Simulation summary

hcp Ru, 9 GPa; WC; density of states within about 0.2 eV of the Fermi level 0.738 states/eV per atom; mean Fermi velocity 7.241 10⁵ m/s
HgCdP₄ [Pc, no. 7]; r2SCAN+rVV10; volume 23 Å³/atom
Na(H₂S)(SeH) [C2/m, no. 12]; r2SCAN+rVV10; volume 23 Å³/atom
Ti2FeCo2Sb2 [P-4m2]; DFT-r2SCAN; density 8.00 g/cm³; cohesive energy 4.44 eV/atom; states at Fermi level 0.254 per eV per atom
TiHCl2 [C2/c]; r2SCAN+U+rVV10; formation energy -1.3 eV/atom
Fe₅Nb₂O₁₂ [R3, no. 146]; r2SCAN+rVV10 (remark: the magnetic order is undecided); largest atomic moment 3.74 μB; magnetisation 0.00 T; lead of parallel spins over the best other order -171 meV per magnetic atom
CrMnAs2 [Pmc21]; DFT-PBE; density 7.18 g/cm³; energy above competing phases 19 meV/atom; cohesive energy 3.70 eV/atom; states at Fermi level 0.67 per eV per atom
MgBe₂TeO₆ [Pc, no. 7]; DFT-r2SCAN; formation energy -2.2 eV/atom
LiLuZnN₂ [P3m1, no. 156]; DD-r2SCANH with spin-orbit coupling; calculated band gap 3.0 eV
antifluorite Ca₂Ge, temperature: 900, doping: 20; a relaxation time of 10 fs in r2SCAN with spin-orbit coupling; peak power factor with electrons at 900 K for 10 fs 40.4 μW/(cm K²); peak power factor with holes at 900 K for 10 fs 67.2 μW/(cm K²)
zinc blende ZnSe; DFT-PBEsol (remark: without LO-TO splitting); highest zone-center phonon 210 cm-1 [experiment: highest zone-centre phonon = 205 cm⁻¹ (zinc blende, powder, 300 K, Raman scattering)]
Mn₃CoNi₂As₃ [Imm2, no. 44]; DFT-r2SCAN; largest atomic moment 3.68 μB; magnetisation 0.98 T; size of the spin polarisation at Fermi level 84 %; lead of parallel spins over the best other order 114 meV per magnetic atom
HeNiF₃ [Fm3̄m, no. 225]; r2SCAN+U; density 3.79 g/cm³
Cu2TiGa [Fm-3m]; DFT-r2SCAN; resistivity at 300 K of a square wire 8 nm wide in r2SCAN 28.2 μΩ cm
La₅Mn₂Si₂H₁₀ [I4/mmm, no. 139]; DFT-r2SCAN; formation energy -0.7 eV/atom
MgZn₂O₃ [I4/mmm, no. 139], uniaxial strain ∥ [001]: -0.75%; DFT (LDA) (remark: doubtful); hole mass (harmonic mean over directions) 0.816 m_e
MgTiNi₂Sb₂ [R3m, no. 160]; DFT-PBE; density 6.62 g/cm³; energy above competing phases -90 meV/atom; cohesive energy 4.15 eV/atom
scheelite-type KTcO₄; DFT-r2SCAN; lattice constant a 5.648 Å; lattice constant c 12.58 Å; density 3.327 g/cm³; mean distance to the nearest neighbour 1.889 Å [experiment: a = 5.654 Å (scheelite, X-ray diffraction)]
Ga2Se3, (010) film, about 12 Å thick; HSE06@PBE; calculated smallest direct gap 2.258 eV
Ba₂UO₂Br₂F₄ [I4/mmm, no. 139]; an independent-particle absorption spectrum (r2SCAN, shifted to HSE06's gap); photon energy at which absorption reaches 1 per μm 3.83 eV; electronic permittivity by independent particles 2.96; Abbe number 40.6; spread of the onset of absorption between polarisations 0.01 eV; calculated height of the onset of absorption above the band gap 0.05 eV
rock salt CaS [Fm3̄m, no. 225]; DFT-PBEsol; longitudinal speed of sound in a polycrystal 6.633 km/s; transverse speed of sound in a polycrystal 3.963 km/s; elastic Debye temperature 463.8 K
ATS-type GeO2 at 270 K and 2 bar; PBE-D3(BJ); energy above the quartz form 13.8 kJ/mol per T
Y₂Bi₂Th₃O₁₂ [I4/mmm, no. 139]; r2SCAN+rVV10; magnetic moment 0.0 μB/atom
pyrochlore Lu₂V₂O₇, double counting: following, kelvin: 600; PBEsol+DMFT at 600 K with no U on the anions, paramagnetic; paramagnet's gap by DMFT 0.2 eV; paramagnet's largest lasting local moment along one axis by DMFT 1.0 μB; largest instantaneous local moment along one axis by DMFT 1.60 μB